Simulation summary

With r2SCAN, we obtain for Mn₂Fe₃Al₄ (#139) a theoretical density of 5.48 g cm⁻³, an energy relative to competing phases of 98 meV per atom, an E_coh of 4.05 eV atom⁻¹ and an electronic DOS g(EF) of 0.58 per eV per atom.
Experimentally, CdTe (P63mc) has a density of 5.9 g/cm³ (wurtzite, 300 K) and a = 4.57, c = 7.47 Å. Calculations on wurtzite CdTe (P63mc) with r2SCAN yield a theoretical density of 5.647 g cm⁻³, a mean NN distance of 2.839 Å, a unit-cell edge length a of 4.632 Å, a cell length c of 7.598 Å and an average Cd-site bond length (4 nearest neighbors) of 2.841 Å.
Calculations on CuHg2NiF8 (P-1) with r2SCAN+U yield a Cu-projected spin moment magnitude from a calculation with spin-orbit coupling of 0.78 Bohr magnetons and a Ni-projected spin moment magnitude from a calculation with spin-orbit coupling of 1.73 Bohr magnetons.
Calculations on Cu3SbS3 (P212121) with HSE06+SOC yield an undoped conductivity σ divided by scattering time τ at 900 K of 6.9e-05 ×10¹⁸ per Ω m s.